{"formula": "W2CrSi2C5", "sg": "P3m1", "case": "at the lattice parameters of W2HfSi2C5", "xc": "r2SCAN", "magnetic moment per atom [μB/atom]": 0.2}
{"formula": "SbPOF8", "sg": "P2_1/c", "xc": "HSE06+D3", "magnetic moment per atom [μB/atom]": 0.0}
{"formula": "CoNiIn3", "sg": "C222", "xc": "r2SCAN", "remark": "the magnetic order is undecided", "magnetic moment per atom [μB/atom]": 0.3}
{"formula": "Mn2CoSn", "sg": "F-43m", "case": "-2.4% uniaxial strain along [111]", "xc": "HSE03", "magnetic moment per atom [μB/atom]": 2.3, "experiment": "unstrained Mn2CoSn (F-43m): saturation moment per atom = 0.745 μB (polycrystal, 5 K, SQUID)"}
{"formula": "Cu2Mo2O5", "sg": "Pmm2", "xc": "r2SCAN", "magnetic moment per atom [μB/atom]": 0.0}
{"formula": "Zr4GeSi3", "sg": "P21/m", "xc": "r2SCAN", "magnetic moment per atom [μB/atom]": 0.0}
{"formula": "Fe13Pb2", "sg": "P-1", "xc": "r2SCAN", "magnetic moment per atom [μB/atom]": 2.3}
{"formula": "Ti3CrC2As2", "sg": "P3m1", "xc": "r2SCAN", "magnetic moment per atom [μB/atom]": 0.0}
{"formula": "Fe3B", "sg": "I-42m", "xc": "OFR2", "magnetic moment per atom [μB/atom]": 1.4}
{"formula": "CaSc2Pt3", "sg": "P4/mmm", "xc": "r2SCAN", "magnetic moment per atom [μB/atom]": 0.0}
{"formula": "Np3Te4", "sg": "I-43d", "xc": "LDA", "magnetic moment per atom [μB/atom]": 1.9}
{"formula": "FePt3", "sg": "R-3m", "xc": "r2SCAN", "magnetic moment per atom [μB/atom]": 1.0, "experiment": "FePt3 (disordered, Fm-3m): saturation moment per atom = 1 μB (disordered by plastic deformation, 24.9 at.% Fe)"}
{"formula": "Cu2HgSiTe2Se2", "sg": "C2", "xc": "HSE06", "magnetic moment per atom [μB/atom]": 0.0}
{"formula": "Ru3Sn2S2", "sg": "R-3m", "xc": "r2SCAN", "magnetic moment per atom [μB/atom]": 0.0}
{"formula": "Pt7Ni2", "sg": "P-31m", "case": "+1.6% (11-20) biaxial strain", "xc": "r2SCAN", "magnetic moment per atom [μB/atom]": 0.5}
{"formula": "Eu3Bi4S9", "sg": "Pnma", "xc": "r²SCAN+rVV10", "magnetic moment per atom [μB/atom]": 1.3}